| Formula | Symmetry | Case | Method | Remark | Result | expt. |
|---|---|---|---|---|---|---|
| Fe2Rh5Ir2 | P-1 | - | r2SCAN | - | states at Fermi level with spin-orbit coupling 1.05 per eV per atom; cohesive energy with spin-orbit coupling 5.42 eV/atom | - |
| monoclinic C₆H₁₀N₈O₁₂Sr | C2/c | - | r2SCAN+rVV10 | - | shear modulus 11.3 GPa; Young's modulus 30.2 GPa; Poisson ratio 0.33; density 2.19 g/cm³; hydrostatic bulk modulus 27.0 GPa; universal anisotropy index 2.8 | - |
| monoclinic Ga₆NAs₄Sb | Cm | neutral arsenic vacancy (V_As) (site 4 of 4), 36-site supercell | LDA | - | density of states within about 0.4 eV of the Fermi level 0.140 states/eV per atom | - |
| tetragonal TaRuPd₂ | P4/mmm | - | r2SCAN | - | plasma frequency 4.53 eV; rms Fermi velocity 3.80 ×10⁵ m/s; resistivity times mean free path 10.9 ×10⁻¹⁶ Ω m²; lowest plasma frequency 3.90 eV; highest plasma frequency 5.57 eV; resistivity times mean free path along best axis 6.54 ×10⁻¹⁶ Ω m² | - |
| amorphous silicon aluminum lanthanum oxynitride (Si₀.₅₁Al₀.₃La₀.₁₉O₀.₈₉₆N₀.₅₇₃) | - | - | a learned potential | - | density 3.708 g/cm³; number density 77.458 atoms/nm³; mean coordination of the cations 4.676 | - |
| monoclinic Na₂RuO₃ | C2/m | - | r2SCAN | - | largest atomic moment 1.11 μB; magnetisation 0.00 T; lead of parallel spins over the best other order -21 meV per magnetic atom | - |
| cubic AlN | F4̄3m | - | QSGW with the vertex | - | band gap by QSGW with the vertex 5.78 eV; least direct gap by QSGW with the vertex 6.56 eV | band gap = 5.34 eV (zinc blende, indirect); AlN (F-43m): smallest direct gap = 5.93 eV (film, spectroscopic ellipsometry) |
| amorphous In71Ga16Zn13 oxide | - | - | r2SCAN+rVV10 | a learned potential made the glass | electronic dielectric constant 4.43; static dielectric constant 16.5 | - |
| V2CP MAX phase | P63/mmc | - | r2SCAN | - | calculated band gap 0.00 eV | - |
| tetragonal CaNiIrGa₂ | I4̄m2 | - | r2SCAN | - | mean Bader charge (Ca) 1.42 e; mean Bader charge (Ni) -0.24 e; mean Bader charge (Ir) -1.18 e; mean Bader charge (Ga) 0.00 e | - |
| tetragonal Ti₂TaNbN₄ | I4/mmm | (100) slab, 8.6-Å-thick slab | HSE06 | - | calculated band gap 0.00 eV | - |
| rhombohedral In₃CrO₆ | R3̄ | - | r2SCAN+U | - | energy above hull 13 meV/atom; density 6.68 g/cm³ | - |
| tetragonal CoGa₃ | P4₂/mnm | - | LAK | - | magnetic moment 0.25 μB per atom | - |
| zinc blende GaSb | F4̄3m | - | r2SCAN+rVV10 | - | formation energy -0.21 eV per atom | formation enthalpy = -41.9 kJ/mol |
| Ti3Bi2 | R-3m | - | r2SCAN | - | log moment slope with log volume 3.10; hydrostatic bulk modulus 78.9 GPa | - |
| MgCdZn2O4 | R3m | - | vdW-DF-cx | - | calculated band gap 0.56 eV | - |
| L12 FePd₃ | - | - | LDA | - | lowest optical phonon at the zone centre (negative if imaginary) 138.3 cm⁻¹ | - |
| MgInMoO4 | Imma | In 3d5/2 core level | r2SCAN+U | - | binding energy from the valence band top 443.45 eV | - |
| rhombohedral Zn₃Al₂ | R3̄m | - | r2SCAN | - | field gradient Vzz (Al) -0.31 ×10²¹ V/m²; field gradient's asymmetry (Al) 0.00; quadrupole coupling size (Al) 1.11 MHz; highest NQR line (Al) 0.333 MHz | - |
| orthorhombic InGa₂N₃ | Cmc2₁ | - | Boltzmann equation in r2SCAN+rVV10 | - | share of the lattice thermal conductivity that is tunnelling between modes at 300 K by the Boltzmann equation in r2SCAN 0.18 %; ratio of the best direction's lattice thermal conductivity to the worst's at 300 K by the Boltzmann equation in r2SCAN 1.10; lattice thermal conductivity in its worst direction at 300 K by the Boltzmann equation in r2SCAN 64.16 W/(m K); mean width of the phonons, as a share of their frequency, at 300 K by the Boltzmann equation in r2SCAN 0.25 %; mean lattice thermal conductivity in r2SCAN with dispersion forces at 300 K 67.9 W/(m K) | - |
| LaTaB4 | P6/mmm | - | r2SCAN | - | interband ε2 (3 eV) 15; interband ε2 (5 eV) 11 | - |
| Mg5Pd6Ga | Immm | - | r2SCAN | - | width of hyperbolic range 0.00 eV; mean interband ε2 from 800 to 2500 nm 17 | - |
| tetragonal Sc₄Ni₃Cu | P4/mmm | - | r2SCAN | - | interband ε2 (3 eV) 10; interband ε2 (5 eV) 9.0 | - |
| orthorhombic Ba₃Cu₃Sc₃InO₁₂ | I222 | - | r2SCAN | - | effective density of valence states at 300 K 1.3e+20 per cm³; distance to the next valence band of its spin 0.00 eV; distance to the valence top of the other spin 0.89 eV | - |